At the r²SCAN level, Ba3In (space group P63/mmc) shows a local magnetic moment on Ba of 0.09 μB.
At the the study of doping limits (r2SCAN+rVV10, against HSE06's band edges) level, AgGaTe2 (space group I-42d) shows an n-type Fermi-level limit below EC of 0.53 eV and a p-type doping limit relative to the valence band maximum of -0.29 eV.
When AgF2 (alpha-AgF2, Pbca) is measured, the band gap is 2.2 eV (ceramic, spectroscopic ellipsometry). According to r2SCAN+D4, AgF2 (space group Immm) has a calculated band gap Eg of 0.00 eV.
According to r2SCAN+U, CuNa2O7P2 (space group P21/c) has a net spin moment of 0.08 Bohr magnetons per atom.
According to r2SCAN+U, Al4NiO8Zn (space group R3m) has an E(VB) − E(VB−1) in the spin channel of the valence-band maximum of 0.41 eV.
At the r²SCAN level, CuGa2LaPt2 (space group Cmmm) shows a plasma frequency ωp of 5.19 eV, a r.m.s. Fermi speed of 5.96 ×10⁵ m/s, a resistivity–mean free path product (ρλ) of 11.6 ×10⁻¹⁶ Ω m², a minimum plasma frequency of 3.86 eV, a largest intraband plasma frequency of 6.57 eV and an electrical resistivity times electron mean free path (ρ·λ) for transport along the best axis of 8.17 ×10⁻¹⁶ Ω m².
At the HSE level, the Zn_Sn–Ga_Sn complex in rutile O2Sn (remark: the host may rearrange around Ga_Sn–Zn_Sn(0); the host may rearrange around Zn_Sn(+2)) shows a binding energy of the complex (positive if bound) for Fermi level at the valence band maximum of 0.53 eV.
At the r2SCAN+rVV10 level, C11H12N4 (space group C2/c) shows a me* of 6.70 m_e.